First-principles data

Q: What does r²SCAN+U give for GeMnO6Te (P-31c, trigonal)?
A: The pressure derivative of the band gap is -22.0 meV/GPa, the calculated dE_g/d ln V is 2.81 eV, the calculated dE_g^dir/d ln V is 2.81 eV, the fractional change in magnetic moment per fractional change in volume is 0.04 and the modulus of hydrostatic compression is 127 GPa.

Task: estimate the r²SCAN result for iridium diselenide (Pnma, orthorhombic).
Answer: pressure derivative of the band gap 9.4 meV/GPa, calculated dE_g/d ln V -1.10 eV, calculated dE_g^dir/d ln V -0.73 eV and modulus of hydrostatic compression 117 GPa

Task: estimate the r²SCAN result for Gd2S3-type yttria.
Answer: pressure derivative of the band gap -14.4 meV/GPa, calculated dE_g/d ln V 2.20 eV, calculated dE_g^dir/d ln V 2.20 eV and modulus of hydrostatic compression 153 GPa
Experiment gives Y2O3 (Ia-3) a bulk modulus of 146 GPa (powder, equation of state).

Task: estimate the r²SCAN+U result for NiO4ScZn (C2/c, monoclinic).
Answer: pressure derivative of the band gap -1.5 meV/GPa, calculated dE_g/d ln V 0.26 eV, calculated dE_g^dir/d ln V 0.23 eV, fractional change in magnetic moment per fractional change in volume 1.04 and modulus of hydrostatic compression 169 GPa

Q: What does r²SCAN give for BaNbO3 (P6_3/mmc, hexagonal)?
A: The pressure derivative of the band gap is -17.7 meV/GPa, the calculated dE_g/d ln V is 2.30 eV, the calculated dE_g^dir/d ln V is 2.30 eV and the modulus of hydrostatic compression is 130 GPa.

Task: estimate the r²SCAN+rVV10 result for MnSe3Ti (P2_1/m, monoclinic).
Answer: pressure derivative of the band gap -58.6 meV/GPa, calculated dE_g/d ln V 2.05 eV, calculated dE_g^dir/d ln V 2.05 eV, fractional change in magnetic moment per fractional change in volume 0.05 and modulus of hydrostatic compression 35.0 GPa

Task: estimate the r²SCAN result for Ag6SiO4(SO4) (I41/amd).
Answer: pressure derivative of the band gap 2.1 meV/GPa, calculated dE_g/d ln V -0.18 eV, calculated dE_g^dir/d ln V -0.18 eV and modulus of hydrostatic compression 85.0 GPa

Task: estimate the r²SCAN+rVV10 result for LaS4Ta (I4_1/amd, tetragonal).
Answer: pressure derivative of the band gap -17.3 meV/GPa, calculated dE_g/d ln V 0.96 eV, calculated dE_g^dir/d ln V 1.18 eV and modulus of hydrostatic compression 55.1 GPa

Task: estimate the r²SCAN+rVV10 result for CuC6N2H4SCl (Ima2, orthorhombic).
Answer: pressure derivative of the band gap -31.0 meV/GPa, calculated dE_g/d ln V 0.59 eV, calculated dE_g^dir/d ln V 0.63 eV and modulus of hydrostatic compression 19.1 GPa

Q: What does r²SCAN give for Ga4O7Sn (Pmn2_1, orthorhombic)?
A: The pressure derivative of the band gap is 21.0 meV/GPa, the calculated dE_g/d ln V is -0.88 eV, the calculated dE_g^dir/d ln V is -1.72 eV and the modulus of hydrostatic compression is 41.9 GPa.

Task: estimate the r²SCAN+rVV10 result for P2Se6SmTl (P2_1, monoclinic) (remark: 4f levels left out).
Answer: pressure derivative of the band gap -92.1 meV/GPa, calculated dE_g/d ln V 2.65 eV, calculated dE_g^dir/d ln V 2.14 eV and modulus of hydrostatic compression 28.8 GPa

Q: What does r²SCAN give for F6NbSn (C2/m, monoclinic)?
A: The pressure derivative of the band gap is 219 meV/GPa, the calculated dE_g/d ln V is -0.89 eV, the calculated dE_g^dir/d ln V is -0.65 eV, the fractional change in magnetic moment per fractional change in volume is 0.01 and the modulus of hydrostatic compression is 4.1 GPa.